We ran r2SCAN on InAl5As3Sb3 in #156 and found that its E_f is -0.4 eV/atom. When Cs2PaSeI5 in I4mm is calculated with r2SCAN+rVV10, the E_f is -1.5 eV/atom. We ran r2SCAN+rVV10 on SrCaCu2P2 in #164 and found that its E_f is -1.0 eV/atom. When heazlewoodite-type Ni3Se2 is calculated with r2SCAN, the E_f is -0.3 eV/atom. In experiments on it, the formation enthalpy is -179.5 kJ/mol, or -0.3721 eV/atom (298.15 K, direct reaction calorimetry). We ran r2SCAN on Y3Rh7Ge4 in #12 and found that its E_f is -0.9 eV/atom. When BaMgPd2Zn in #119 is calculated with LDA (remark: doubtful: it includes the strain energy of another functional's geometry), the E_f is -0.5 eV/atom. When YAlSbAsO8 in I-4m2 is calculated with MACE-MPA-0 (machine-learned potential), the E_f is -2.1 eV/atom. We ran r2SCAN+rVV10 on AcI3 in #176 and found that its E_f is -1.8 eV/atom. We ran r2SCAN+rVV10 on Rb2CaEuP2 in #115 and found that its E_f is -0.9 eV/atom. When Ta5Cu in #65 is calculated with PET-OMat-S (machine-learned potential), the E_f is 0.1 eV/atom. We ran r2SCAN on Cs2NiF4 in #139 and found that its E_f is -2.7 eV/atom. When FrFe(CO3)2 in R-3 is calculated with r2SCAN+U, the E_f is -1.7 eV/atom. We ran r2SCAN on ZrMn6Sn6 in #191 and found that its E_f is -0.1 eV/atom. We ran r2SCAN+rVV10 on Y10Bi3Sb3 in P-62m and found that its E_f is -1.0 eV/atom. We ran RPA@PBEsol on CoMn in #123 (remark: doubtful: it includes the strain energy of another functional's geometry) and found that its E_f is 0.1 eV/atom. We ran PBEsol on ScHf4TaGe4 in P4/m and found that its E_f is -0.7 eV/atom. We ran mBEEF on Ti5Mn3Ge4 in #12 (remark: doubtful: it includes the strain energy of another functional's geometry) and found that its E_f is -0.5 eV/atom. We ran r2SCAN on CsGaTe2 in #122 and found that its E_f is -0.8 eV/atom. We ran r2SCAN on Co5NiSe8 in F-43m and found that its E_f is -0.3 eV/atom. We ran RPA@r2SCAN on YPt2Ge2 in I4/mmm and found that its E_f is -0.8 eV/atom. We ran r2SCAN on LaPtZnGe2 in P4/nmm and found that its E_f is -0.8 eV/atom. When CuMg2AlTe4 in I-42m is calculated with r2SCAN, the E_f is -0.7 eV/atom. When CsCl-type FeAl is calculated with vdW-DF3-opt2, the E_f is -0.3 eV/atom. In the lab, it shows a formation enthalpy of -50 kJ/mol, or -0.26 eV/atom (thermochemical measurement). When ZnScN in #139 is calculated with r2SCAN, the E_f is -1.2 eV/atom.